We ran r2SCAN+rVV10 with HSE06 band edges on cubic HfPdSn(100) with a tetragonal Ca4As2O(001) overlayer and found that its valence band offset E_v(film) − E_v(substrate) is -1.39 eV and its conduction band offset E_c(film) − E_c(substrate) is -0.11 eV.

We ran r2SCAN+rVV10 on P63/mmc Dy(10-10) on C2/c YNbO4(010) and found that its d_min (film–substrate) is 2.12 Å and its interfacial dipole is -0.36 eV.

When C12H9ClFNO3 in P-1 is calculated with r2SCAN+rVV10, the density-of-states mass of conduction electrons is 3.5 mₑ, the N_C (300 K) is 1.6e+20 cm^-3, the E_CB2 − E_CB1 is 0.41 eV, the hole mass is 15 mₑ, the valence-band density-of-states effective mass is 13 mₑ and the effective DOS N_v (T = 300 K) is 1.2e+21 cm^-3.

We ran r2SCAN on CaPd4In2Ga in R-3m and found that its compression modulus is 68 GPa.

When Bi4O4Se3 in Cm is calculated with r2SCAN+rVV10, the net spin moment is 0.00 μB per atom.

We ran r2SCAN+rVV10 with HSE06 band edges on orthorhombic Ca2Ge(100) with a trigonal MgAl2C2(0001) overlayer and found that its valence band offset E_v(film) − E_v(substrate) is -0.628 eV and its conduction band offset E_c(film) − E_c(substrate) is 1.20 eV.

We ran HSE06+SOC on HfZrSeS5 in Pm and found that its undoped Seebeck coefficient along the best-conducting direction at 900 K is 26 μV K⁻¹, its Seebeck coefficient S of the undoped material at 900 K along the axis of second-highest conductivity is -996 μV K⁻¹ and its thermopower S at 900 K (undoped, direction of third-highest electrical conductivity) is 407 μV K⁻¹.

We ran HSE06 on GaMo4Se8 in R3m and found that its calculated E_g is 1.04 eV.

We ran r2SCAN on Y2Pd5Ga in I4mm and found that its CIE 1976 lightness is 79, its a* is 0.00, its CIE 1976 b* coordinate is 1 and its C* (CIELAB color) is 1.

We ran r2SCAN on Nb3AlC2 in P63/mmc and found that its R(450 nm) is 51 %, its R(550 nm) is 56 %, its R(633 nm) is 62 % and its R(650 nm) is 62 %.

We ran r2SCAN on Rb2TlGaF6 in Fm-3m and found that its distance to the convex hull is 17 meV per atom, its cohesive energy per atom is 3.97 eV/atom, its density ρ is 5.07 g/cm^3 and its DFT+SOC formation energy is -2.785 eV/atom.

When Cd2SeS in I-42d is calculated with r2SCAN+SOC, the Seebeck tensor component S_aa at 900 K without doping is -502 μV K⁻¹ and the intrinsic S_cc(900 K) is -496 μV K⁻¹.

We ran r2SCAN on HgZr(AsO4)2 in C2/m and found that its distance to the convex hull is 0.0 meV per atom, its cohesive energy per atom is 4.69 eV/atom, its density ρ is 4.97 g/cm^3 and its DFT+SOC formation energy is -1.803 eV/atom.

When SrCa2VF8 in P2/m is calculated with r2SCAN+SOC, the MAE/V is 0.094 MJ/m³, the anisotropy energy E_ani is 0.096 meV per magnetic atom, the magnetic anisotropy field H_K is 1.1 T, the dimensionless magnetic hardness (κ) is 1.61, the upper limit of the energy product is 9 kJ/m³ and the net spin magnetization is 0.21 T.

We ran PBEsol on post-perovskite magnesium metagermanate and found that its calculated minimum vertical band gap is 2.791 eV. Experimentally, MgGeO3 (Pbca) has an optical gap of 5.68 eV (polycrystal, 295 K, diffuse reflectance).

When Cu3Si2 in R-3m is calculated with r2SCAN, the atomic volume is 12.2 Å^3/atom.